Computed values

We ran r²SCAN on Al1 Cr1 Ni14 [P4/mmm] and found that its net magnetic moment μ is 0.33 μB/atom.
We ran r²SCAN on the 119Sn Mössbauer spectrum of Zr4Ti2Sn3C3 [C2/c] and found that its mean isomer shift δ with respect to CaSnO₃ or SnO₂ is 2.06 mm/s.
When N1 Se2 [Im3̄] is calculated with LDA (remark: without LO-TO splitting), the ω_max(Γ) is 982 cm⁻¹.
When the (1 1 6) face of Al1 In2 Sb3 [I4̄m2] is calculated with r²SCAN+rVV10, the surface formation energy is 0.61 J m⁻².
When In5 Pt1 Y1 [P4/mmm] is calculated with r²SCAN, the bulk elastic modulus is 76 GPa.
We ran HSE06 on rock salt tin(II) telluride [Fm3̄m] and found that its calculated E_gap is 0.20 eV. Experimentally, it has a band gap of 0.18 eV (NaCl type, 300 K).
When As4 Hf2 Pd4 Ti1 [Pm] is calculated with r²SCAN + spin-orbit coupling (remark: The undoped crystal's own electrons and holes change the coefficient by 10 μV/K or more up to 10²⁰ per cm³ at 300 K, up to 10²¹ at 600 K and up to 10²¹ at 900 K, and the second set's often at heavier doping and lower temperature too. Those values hang on the overlap, and on giving electrons and holes the same relaxation time. r2SCAN can close a real gap. HSE06 gives these bands no gap), the undoped Seebeck coefficient along the third-best conducting direction at room temperature is -6 μV/K, the undoped Seebeck coefficient along the third-best conducting direction at 600 K is -3 μV/K and the undoped Seebeck coefficient along the third-best conducting direction at 900 K is -11 μV/K.
When strontium telluride (100) (Fm3̄m) deposited on zirconium germanate (001) (I4₁/a) is calculated with r²SCAN+rVV10, the work of separation is 0.772 J m⁻², the minimum atom–atom distance between film and substrate is 2.67 angstrom and the interface dipole is -0.723 eV.
We ran r²SCAN on Bi1 Co1 Zr4 [P2₁/m] and found that its ε_2 at 0.5 eV excluding the intraband (Drude) term is 50, its ε_2 at 0.75 eV excluding the intraband (Drude) term is 35, its ε_2 at 1 eV excluding the intraband (Drude) term is 33, its ε_2 at 1.25 eV excluding the intraband (Drude) term is 28, its ε_2 at 1.5 eV excluding the intraband (Drude) term is 27 and its ε_2 at 2 eV excluding the intraband (Drude) term is 22.
We ran HSE06 on Ca2 Cu9 Sr1 [C2/m] and found that its calculated E_gap is 0.00 eV.
We ran r²SCAN+rVV10 on C12H32Se2Si4 [P-1] and found that its occupied Se 4p band center relative to the valence band maximum is -2.34 eV.
When holes in AuSb2S2 [P21/m] is calculated with HSE06 + spin-orbit coupling, the maximum PF/τ at room temperature is 0.072 ×10¹⁰ W/(m K² s), the maximum PF/τ at 600 K is 0.31 ×10¹⁰ W/(m K² s) and the maximum PF/τ at 900 K is 0.83 ×10¹⁰ W/(m K² s).
We ran revPBE+D3 on beta-brass (CuZn) and found that its elastic constant C33 is 154 GPa, its elastic constant C44 is 115 GPa and its elastic constant C66 is 115 GPa. In experiments on it, the C44 is 82.4 GPa (298 K, adiabatic).
When ZnWN2 [P63/mmc] (at 300 K) is calculated with r²SCAN, the lattice thermal conductivity along the a axis within a single 100 nm grain is 18 W/mK, the single-grain lattice thermal conductivity κ_l (b axis, 100 nm grain) is 18 W/mK and the lattice thermal conductivity along the c axis within a single 100 nm grain is 5.1 W/mK.
We ran PBEsol on the (101) surface of FeCo3Ga2 [P4/mmm] (8.1 Å film) and found that its net magnetic moment μ is 0.83 μB/atom.
When Al1 Co2 Cu2 Pb1 Ti2 [P4̄m2] is calculated with LDA, the density of electronic states g(E) within roughly 0.2 eV on either side of the Fermi level is 0.617 states/eV per atom.
When Hf2 Mg3 Sc2 [Cmmm] is calculated with r²SCAN, the Fermi-level density of states g(E_F) in the presence of SOC is 0.84 per eV per atom and the cohesive energy with SOC is 3.56 eV atom⁻¹.
When electrons in Ca3Ti2O7 [Cmc21] is calculated with HSE06 + spin-orbit coupling, the maximum PF/τ at room temperature is 11 ×10¹⁰ W/(m K² s), the maximum PF/τ at 600 K is 23 ×10¹⁰ W/(m K² s) and the maximum PF/τ at 900 K is 33 ×10¹⁰ W/(m K² s).
We ran r²SCAN on La2 P1 Pt7 Rh1 [Amm2] and found that its CIELAB lightness L* is 81, its CIE 1976 a* coordinate is 1, its b* (CIELAB color) is 5 and its CIELAB chroma C* is 5.
We ran r²SCAN on Ce3 Cu4 Sn4 [Immm] and found that its logarithmic derivative of the magnetic moment with respect to volume is 0.53 and its K is 75.8 GPa.
We ran r²SCAN+rVV10 on Nb3 Te2 [I4/mmm] (+2% biaxial strain in the (001) plane) and found that its density of electronic states g(E) within roughly 0.2 eV on either side of the Fermi level is 0.508 states/eV per atom.
We ran r²SCAN on β-barium hydroxide and found that its minimum O–H interatomic distance is 0.97 angstrom and its minimum Ba–O interatomic distance is 2.64 angstrom.
We ran HSE06 on Ag3AsO4 [P-43n] and found that its volume is 14.8 Å³ per atom. Measurements on Ag3AsO4 (P-43n) find a volume of 14.31 Å³/atom (diffraction).
When a Mn₃La/zirconia gate stack is calculated with r²SCAN with HSE06 band edges (remark: a learned potential made the glass; doubtful), the E_F − E_v at the interface is 4.356 eV.
When C2H6Hg [P21/c] is calculated with DD-r²SCANH, the calculated E_gap is 6.91 eV.
We ran linear response in r²SCAN on EuGe2-type calcium disilicide and found that its electron-phonon coupling constant is 0.20.
When Y_Zr-Al_Zr in ordered Hf₀.₅Zr₀.₅O₂ [Pc] (an ordered alloy) is calculated with r²SCAN, the metastable (0/-) defect level above the top of the valence band is 0.61 eV and the metastable (-/2-) defect level above the top of the valence band is 0.56 eV.
We ran r²SCAN on Mg4 Ni3 Sn8 [P4̄m2] and found that its ε_2 at 3 eV excluding the intraband (Drude) term is 14 and its ε_2 at 5 eV excluding the intraband (Drude) term is 4.6.
When CaZrPbO5 [P-1] (+1.2% uniaxial strain along [100]) is calculated with PBEsol, the volume is 14.1 Å³ per atom.
We ran r²SCAN+rVV10 shifted to the HSE06 gap on CsRb2InP2 [Ibam] and found that its a-axis refractive index at 589 nm is 2.96, its refractive index along the b axis at 589 nm is 2.77 and its n (E ∥ c, λ = 589 nm) is 2.97.
When the (1 0 1) face of Cr1 F1 Mo1 O4 [P4/nmm] (terminated by a half-occupied layer of Cr₂O₄ over Mo, from the bulk band edges) is calculated with HSE06, the surface EA is 3.43 eV.
When Mg4 Rb1 Sb3 [P4/mmm] is calculated with PBEsol+D3(BJ), the calculated largest E_g near the Fermi energy is 0.791 eV and the calculated E_gap (HOMO-LUMO) is 0.791 eV.